Simulation summary

r²SCAN+rVV10 gives a Cr-for-Mn substitution (Cr_Mn) in H₄MnPO₅F (space group P1̄) (1 out of 4) a theoretical largest energy gap near the Fermi level of 1.438 eV and a theoretical gap between the highest occupied and lowest unoccupied levels of 1.438 eV.
DFT-HSE06 predicts that a Bi-for-Sn substitution (Bi_Sn) in Cd₂SnGeP₄ (space group I4̄) (1 out of 4) has a theoretical largest energy gap near the Fermi level of 0.367 eV and a theoretical gap between the highest occupied and lowest unoccupied levels of 0.000 eV.
GW (G0W0@r²SCAN) predicts that In₇GaSe₆S₂ (space group P1) has a theoretical largest energy gap near the Fermi level of 1.438 eV and a theoretical gap between the highest occupied and lowest unoccupied levels of 1.438 eV.
r²SCAN+rVV10 predicts that a neutral Ti-on-Mg antisite defect (Ti_Mg) in MgAg₂TiSe₄ (space group I4̄) (32-atom supercell) has a theoretical largest energy gap near the Fermi level of 0.946 eV and a theoretical gap between the highest occupied and lowest unoccupied levels of 0.111 eV.
DFT-HSE06 gives a Te-for-Br substitution (Te_Br) in Cs₂NiBrCl₅ (space group I4mm) (1 out of 4) (remark: doubtful) a theoretical largest energy gap near the Fermi level of 0.295 eV and a theoretical gap between the highest occupied and lowest unoccupied levels of 0.295 eV.
DD-PBE0 predicts that Se substituting for Br (site 2 of 5) in CsHf2Br9 (space group P2/c) (1 in 36) (remark: doubtful) has a theoretical largest energy gap near the Fermi level of 3.227 eV.
DFT-r2SCAN predicts that a Se-for-Br substitution (Se_Br) in RbCaBrI₂ (space group P2₁/m) (1 out of 6) has a theoretical largest energy gap near the Fermi level of 2.612 eV and a theoretical gap between the highest occupied and lowest unoccupied levels of 0.790 eV.
DD-RSH-CAM gives Mo substituting for Al in AlN (space group F-43m) (1 in 16) (remark: doubtful: the moment doesn't fit the electron count, so bands are partly filled on this k-mesh) a theoretical largest energy gap near the Fermi level of 2.734 eV, a theoretical gap between the highest occupied and lowest unoccupied levels of 0.000 eV, a net spin magnetisation per cell of 2.25 μB and a largest on-site spin moment of 1.912 μB. As measured, undoped AlN (zincblende, F-43m) has a band gap of 5.4 eV (298 K).
DFT-HSE06 predicts that an Al-for-Ga substitution (Al_Ga) (site 4 of 6) in Ga₂PSb (space group P1) (1 out of 12) has a theoretical largest energy gap near the Fermi level of 0.857 eV and a theoretical gap between the highest occupied and lowest unoccupied levels of 0.857 eV.
DFT-HSE06 gives a Se-for-As substitution (Se_As) in IrAsTe (space group P2₁3) (1 out of 8) a theoretical largest energy gap near the Fermi level of 1.134 eV and a theoretical gap between the highest occupied and lowest unoccupied levels of 0.000 eV.
DFT-HSE06 predicts that a neutral F interstitial in CaAgAsO4 (space group I-4) (28-atom cell) has a theoretical largest energy gap near the Fermi level of 2.171 eV, a theoretical gap between the highest occupied and lowest unoccupied levels of 1.436 eV, a net spin magnetisation per cell of 1 μB and a largest on-site spin moment of 0.503 μB.
revPBE0 predicts that a Sb-for-vanadium substitution (Sb_V) in VMoO₅ (space group P4/n) (1 out of 4) (remark: doubtful) has a theoretical largest energy gap near the Fermi level of 1.846 eV. Experimentally, undoped VMoO5 (P4/n) has a band gap of 1.6 eV (photoacoustic spectroscopy).
DFT-HSE06 predicts that a Fe-for-Mg substitution (Fe_Mg) in double perovskite MgLa₂GeO₆ (1 out of 4) has a theoretical largest energy gap near the Fermi level of 3.658 eV, a theoretical gap between the highest occupied and lowest unoccupied levels of 3.658 eV, a net spin magnetisation per cell of 4 μB and a largest on-site spin moment of 3.568 μB.
DFT-HSE06 predicts that rhombohedral Ge₄Sb₂Te₇ has a theoretical largest energy gap near the Fermi level of 0.597 eV and a theoretical gap between the highest occupied and lowest unoccupied levels of 0.597 eV.
M06-2X gives HgZn₃Se₃Te (space group Pm) (remark: doubtful: differences from other cells or methods may come from unequal k-meshes, smearings or other settings) a theoretical largest energy gap near the Fermi level of 3.798 eV and a theoretical gap between the highest occupied and lowest unoccupied levels of 3.798 eV.
HSE06+D3(BJ) predicts that Bi substituting for Te in MgTe (space group R-3m) (1 in 14) has a theoretical largest energy gap near the Fermi level of 1.561 eV, a theoretical gap between the highest occupied and lowest unoccupied levels of 0.952 eV, a net spin magnetisation per cell of 1 μB and a largest on-site spin moment of 0.317 μB. In experiments on undoped MgTe (zincblende, F-43m), the band gap is 3.4 eV (direct, low temperature).